According to DFT-HSE06, C13H8ClF2NO (space group P-1) has a computed band gap of 3.80 eV.
According to DFT-r2SCAN, Ca12Al14O33 (space group I-4) has an electronic permittivity of 2.68, a refractive index of 1.64, a birefringence of 0.006, a reflectance below the gap of 0.058, an electronic polarisability of 73.5 Å³ per formula unit and a highest polar longitudinal frequency of 935 cm-1. Experiment gives Ca12Al14O33 (I-43d) a refractive index of 1.608 (at 589 nm).
According to r2SCAN shifted to the HSE06 gap, ordered Mg0.5Zn0.5S (space group Pna2_1) has an onset of direct absorption at 1 per μm of 4.05 eV, a computed onset above band gap of 0.02 eV, an onset of direct absorption at 10 per μm of 5.10 eV, a direct absorption at 589 nm of 0.00 per μm and an efficiency of an ideal solar cell 0.5 μm thick by direct absorption of 0.0 %.
According to r2SCAN+rVV10 with HSE06 band edges, O on As's site in SrMg2As2 (space group P-3m1) has a zero phonon line (hole capture at charge 0) of 1.49 eV, a relaxation energy (hole capture at charge 0) of 0.40 eV, a mean phonon energy (hole capture at charge 0) of 36 meV, a lower bound on the Huang Rhys factor (hole capture at charge 0) of 11.2, a classical barrier to nonradiative capture (hole capture at charge 0) of 0.74 eV and an emission peak if radiative (hole capture at charge 0) of 1.09 eV.
According to DFT-r2SCAN, BaRuTaO6 (space group P312) has an electron density of states mass of 6.0 m_e, an effective density of conduction states at 300 K of 3.7e+20 per cm³, a distance to the next conduction band of its spin of 0.05 eV, a hole mass of 8.6 m_e, a hole density of states mass of 12 m_e and an effective density of valence states at 300 K of 1e+21 per cm³.
According to DFT-r2SCAN, the In2TiSe5(131) surface (space group C2/m) (remark: perhaps lowered by a distortion) has a surface energy of 0.23 J/m2.
According to DFT-HSE06, BaGe7P12 (space group R-3) has a computed band gap of 1.62 eV. As measured, it has a band gap of 1.6 eV (powder, diffuse reflectance).
At the DFT-r2SCAN level, CuZn2GaS4 (space group I-4) shows a density of 4.272 g/cm³, a mean distance to the nearest neighbour of 2.303 Å, a lattice constant a of 5.338 Å, a lattice constant c of 10.70 Å and a mean distance from the Zn site to its 4 nearest neighbours of 2.335 Å.
At the r2SCAN+rVV10 level, SrCa2InN (space group P4/mmm) shows an electrons per atom (filled shells, In 5s) of 1.6, a band centre from the Fermi level (filled shells, In 5s) of -5.18 eV, an electrons per atom (filled shells, In 5p) of 3.1, a band centre from the Fermi level (filled shells, In 5p) of -0.88 eV, an electrons per atom (filled shells, N 2p) of 4.9 and a band centre from the Fermi level (filled shells, N 2p) of -1.47 eV.
At the r2SCAN+rVV10 level, VSb3Se8 (space group R-3m) (calculated at 600 K) shows a frequency below which heat is carried (50%) of 39 cm-1 and a frequency below which heat is carried (90%) of 88 cm-1.
At the DFT-r2SCAN level, Pt5ZnAs (space group P4/mmm) shows a highest phonon frequency of 251 cm-1, a mean phonon frequency of 124 cm-1, a Debye temperature of the mean phonon frequency of 238 K, a widest phonon gap of 8 cm-1, a zero point energy of 23.1 meV/atom and an isochoric specific heat at 298 K of 0.151 J/(g K).
At the DFT-r2SCAN level, CaAg2Ga6 (space group Immm) shows a volume of 19.9 Å³/atom.